Calculated properties

C11H12O2 [P-1] was studied in r2SCAN+rVV10 shifted to the HSE06 gap, where its photon energy hν at the 1 per micron onset of direct absorption equals 4.20 eV, its calculated absorption onset relative to the band gap equals 0.09 eV, its photon energy hν at the 10 per micron onset of direct absorption equals 4.51 eV, its α_direct at λ = 589 nm equals 0.00 per μm and its ideal PCE at 0.5 μm absorber thickness (direct transitions only) equals 0.0 %.
Within HSE06, CH3Cl3Te [P21/c] is found to have an optical permittivity ε_opt of 3.43, a RI of 1.85, a birefringence of 0.219, a below-bandgap Fresnel reflectance of 0.089 and an electronic polarizability αe of 15.7 Å³ per formula unit.
Ba3CaFe2O9 [#194] (600 K) was studied in r2SCAN+U, where its median mean free path (MFP) of heat-conducting phonons equals 7.4 nm, its median group speed of heat-conducting phonon modes equals 2.5 km s⁻¹ and its median phonon lifetime (heat-carrying modes) equals 2.6 ps.
SrCuScSe3 [#11] was studied in r2SCAN shifted to the HSE06 gap, where its long-wavelength index of refraction equals 2.63, its optical permittivity ε_opt equals 6.92, its optical constant n at 589 nm equals 2.95, its long-wavelength refractive-index anisotropy equals 0.180, its Δn(589 nm) equals 0.342 and its photon energy hν at the 1 per micron onset of direct absorption equals 2.16 eV.
GaSn4Te5 [#71] was studied in r2SCAN+rVV10, where its ρ × λ (worst axis) equals 26.4 ×10⁻¹⁶ Ω m².
BiMoS [#12] was studied in r2SCAN+rVV10, where its lightness (L*) equals 75, its CIELAB a* (+ red, − green) equals 0.00, its color parameter b* equals 1 and its CIELAB chroma C* equals 1.
AcPO4 [#14] was studied in r2SCAN shifted to the HSE06 gap, where its RI at 589 nm (along b) equals 1.75, its n(589 nm) nearly ⊥ ab equals 1.76 and its principal refractive index at 589 nm (4° from a) equals 1.79.
Within r2SCAN+rVV10, Sr3PtBi3 [#12] is found to have an average Bader charge of Sr of 1.36 e, an average Bader charge of Pt of -1.28 e and an average Bader charge of Bi of -0.93 e.
Within r2SCAN, a (100) slab of Ca3Fe3N5 [#2] (outermost layer N, subsurface Ca) is found to have a surface energy of 1.11 J m⁻².
Within r2SCAN+D3(BJ), VMo3S7Se [Cm] is found to have a volume per atom of 17.9 Å³ per atom.
Within r2SCAN, Sr3Zn3Al2 [#63] is found to have a plasma frequency ωp of 2.98 eV, an rms electron group velocity at EF of 4.18 ×10⁵ m/s, a figure of merit ρ0λ of 25.2 ×10⁻¹⁶ Ω m², a lowest plasma frequency ωp of 2.14 eV, a max. plasma freq. of 3.55 eV and a figure of merit ρλ along the optimal transport axis of 17.5 ×10⁻¹⁶ Ω m².
Within r2SCAN+rVV10 shifted to the HSE06 gap, RbAgZrSeS2 [#11] is found to have a long-wavelength index of refraction of 2.57, an optical permittivity ε_opt of 6.59, an optical constant n at 589 nm of 2.93, a long-wavelength refractive-index anisotropy of 0.305, a Δn(589 nm) of 0.500 and a photon energy hν at the 1 per micron onset of direct absorption of 2.05 eV.
Within r2SCAN+rVV10, Be2ICl3 [Cm] is found to have a shortest Be–Cl bond length of 2.02 Å and a shortest Be–I bond length of 2.42 Å.
Within r2SCAN+rVV10, F-43m GaSb(110) deposited on Pm-3m Ca3SnO(110) is found to have a work of separation per unit area of 1.05 J m⁻², a shortest interatomic distance across the interface of 2.80 Å and an interface dipole potential of 2.30 eV.
Within r2SCAN, MnP-type nickel germanide is found to have a resistivity ρa at T = 300 K of 11 μΩ cm, a b-axis resistivity at 300 K of 9.8 μΩ cm and an electrical resistivity along the c axis at 300 K of 12 μΩ cm. In the lab, NiGe (Pnma) shows a resistivity of 22 μΩ cm (film, 295 K).
K4CaNp3O12 [#229] was studied in HSE06, where its calculated band gap equals 3.66 eV.
Within HSE06, CaCeN2 [R-3m] is found to have a calculated minimum direct energy gap of 2.47 eV and a calculated band-gap energy (incl. SOC) of 2.38 eV.
Within HSE06+BSE, BaMgB2O5 [#5] ((100)-plane biaxial strain: +0.5%) is found to have an electron–hole binding energy of the lowest direct excitonic state of 0.909 eV, a lowest bright exciton energy of 5.493 eV and a RI at 589 nm (incl. excitons) of 1.744.
Within r2SCAN, Np2Au3Al4Si2 [#65] is found to have a Vzz(Si) of 3.04 ×10²¹ V/m².
Within r2SCAN, Nb8Mo [#139] is found to have an ε2^inter(3 eV) of 19 and an ε2^inter(5 eV) of 21.
Within r2SCAN+rVV10, Pb3Sb2Te2S4 [#166] is found to have a bulk modulus of 40 GPa.
Within r2SCAN, Hf3Zr3AuSb2 [P-62m] is found to have a density of states at the Fermi level with spin-orbit coupling of 0.54 per eV per atom.
Within r2SCAN with HSE06 band edges, a vacant calcium site (Va_Ca) in PbCl2-type calcium fluoride (under the most favorable growth conditions for the defect) is found to have a formation energy E_f of the defect with charge -1 for a Fermi level at the top of the valence band of 4.09 eV and a formation energy E_f of the defect with charge -2 for a Fermi level at the top of the valence band of 7.19 eV.
Within r2SCAN+rVV10, HfS2I2 [C2/m] is found to have a distance between nearest sulfur atoms of 2.07 Å, a shortest Hf–S bond length of 2.57 Å and a shortest Hf–I bond length of 2.92 Å.
Within r2SCAN, Au2PtIn [#119] is found to have a wavelength of the dip in R(λ) of 620 nm and a reflectance at the dip of 49 %.
Within r2SCAN, HfC12 [Fm-3m] is found to have a mass density of 5.814 g/cm3, a mean nearest-neighbour (NN) spacing of 1.540 Å, an a-axis lattice constant of 7.170 Å and an average distance from the C site to its 5 nearest neighbors of 1.738 Å.
K2Mg5In3 [#139] was studied in r2SCAN, where its spectral width of the indefinite-permittivity range equals 0.43 eV and its interband ε2 averaged over 800–2500 nm equals 26.
SrZnTi2O6 [#15] was studied in r2SCAN, where its average Bader volume of Sr equals 17.5 Å³, its average Bader volume of Zn equals 11.7 Å³, its average Bader volume of Ti equals 7.9 Å³ and its average Bader volume of O equals 16.6 Å³.
Within r2SCAN+rVV10, Ca3C18F2 [#189] is found to have a bulk modulus of 141 GPa.
Within r2SCAN+U, CaMnO2 [#11] is found to have a volume per atom of 12.3 Å³ per atom.
Within r2SCAN, a (110) slab of TiSnO4 [#113] is found to have a surface ionization potential of 7.93 eV.
Cs4PbCd3Cl12 [#229] was studied in HSE06, where its calculated band-gap energy (incl. SOC) equals 3.42 eV.